{"formula": "Mg-Hg-Tl compound Mg₃HgTl₂", "sg": "P6₃/mmc", "xc": "r²SCAN", "formation energy from the elements [eV atom⁻¹]": -0.09}
{"formula": "orthorhombic RuB₂", "xc": "r²SCAN", "atomic volume [Å³ per atom]": 9.0, "observed": "volume 8.97 Å³/atom (diffraction)"}
{"formula": "indium aluminum phosphide InAlP₂", "sg": "P3m1", "xc": "GGA-PBE", "atomic volume [Å³ per atom]": 23.6}
{"formula": "indium telluride In₃Te₄", "sg": "R3̄m", "xc": "r²SCAN+rVV10", "atomic volume [Å³ per atom]": 31.0}
{"formula": "Ni-Ag-Cu compound NiAgCu₂", "sg": "P4/mmm", "xc": "PET-OMat-S (machine-learned potential)", "G_Hill [GPa]": 47.22, "VRH Young's modulus [GPa]": 127.5, "stiffness matrix element C11 [GPa]": 177.2, "stiffness matrix element C12 [GPa]": 119.4, "stiffness matrix element C13 [GPa]": 129.0, "stiffness matrix element C33 [GPa]": 168.4}
{"formula": "iron nickel boride FeNiB₂", "sg": "Imma", "case": "+1.5% biaxial strain in the (001) plane", "xc": "DFT-LDA", "D(E) averaged from about 0.2 eV below to about 0.2 eV above EF [states/eV per atom]": 0.507, "spin polarisation in the vicinity of the Fermi level [%]": -36.87, "highest spin moment of any atom [μB]": 0.696}
{"formula": "Li₄GeO₄", "sg": "P4̄3m", "xc": "a learned potential, on a structure that the potential relaxed and DFT didn't", "equilibrium volume V0 from ML force field relaxation only (no DFT relaxation) [Å³ per atom]": 8.92, "E_f (MLIP energy and geometry, not DFT-relaxed) [eV atom⁻¹]": -2.144, "energy relative to competing phases from a machine-learning potential, on a geometry optimized with the potential but not with DFT [meV/atom]": 139, "observed": "Li4GeO4 (Cmcm): volume 9.60 Å³/atom (diffraction)"}
{"formula": "sodium gold sulfide NaAuS", "sg": "Cmcm", "xc": "HSE", "calculated bandgap energy [eV]": 2.96}